First-principles data

| crystal | space group | system | method | remark | result | observed |
|---|---|---|---|---|---|---|
| a-Si2Ta2O9/MoTe2 monolayer stack | - | - | dielectric-dependent PBE0 | a learned potential made the glass; this method failed its lab check | theoretical Eg (insulator) 6.758 eV | - |
| ZnGeAs2 | R3m | - | r2SCAN | metallic, and in good metals electrons carry most of the heat; the lattice part leaves out scattering by electrons, so may be too high | softest optical mode frequency at q = 0 (negative if unstable) 58.95 1/cm; mean κ_lat (T = 300 K) 14.85 W m-1 K-1; phonon thermal conductivity perpendicular to the c-axis at 300 K 16.79 W m-1 K-1; c-axis phonon thermal conductivity κph at T = 300 K 10.98 W m-1 K-1; κl,avg (300 K, no isotope scattering) 15.29 W m-1 K-1 | ZnGeAs2 (I-42d): thermal conductivity 11 W/(m K) (300 K), thermal conductivity 0.11 W/(cm K) (300 K); ZnGeAs2 (chalcopyrite, I-42d): thermal conductivity 0.114 W/(cm K) |
| V3Sb4 | C2/m | - | r2SCAN | - | V 3d partial density of states at the Fermi level per eV per V atom 0.28; Sb 5s partial density of states at the Fermi level per eV per Sb atom 0.019; Sb 5p partial density of states at the Fermi level per eV per Sb atom 0.10 | - |
| Ta2TiCo9 | P-3m1 | -1.5% biaxial strain in the (0001) plane | EAM (force field) | - | softest optical mode frequency at q = 0 (negative if unstable) 88.90 1/cm | - |
| IrAgS2 | P6_3/mmc | - | HSE06 | - | theoretical lowest direct bandgap 2.12 eV; theoretical band gap with SOC 1.84 eV; theoretical direct gap Eg,dir with spin-orbit coupling included 2.08 eV | - |
| anatase (titania) | - | Mg-for-Ti substitution neighboring a Mg-for-Ti substitution (Mg_Ti–Mg_Ti) | r2SCAN | the host may rearrange around Mg_Ti–Mg_Ti(-1) | binding energy of the complex (energy released on pairing) for Mg_Ti′ + Mg_Ti× ⇌ (Mg_Ti–Mg_Ti)′ 1.17 eV | - |
| Ti4GeSi7 | I2_12_12_1 | at 300 K | r2SCAN | metallic, and in good metals electrons carry most of the heat; the lattice part leaves out scattering by electrons, so may be too high | electronic thermal conductivity LσT at 300 K (Wiedemann–Franz) 52 W m-1 K-1; κ_lat 12 W m-1 K-1; isotopically pure lattice thermal conductivity 12 W m-1 K-1; κL at 100 nm grain size 6.0 W m-1 K-1; lattice contribution to the thermal diffusivity 4.6 mm²/s; volumetric heat capacity at constant volume 2.53 MJ/(m³ K); heat-capacity-weighted anharmonic linewidth (% of frequency) 0.45 | - |
| Li2KSbSe4 | I-42m | Bi-for-Se substitution (Bi_Se), 1 in 16 | HSE06 | doubtful: it includes the strain energy of another functional's geometry | substitutional energy 2.00 eV | - |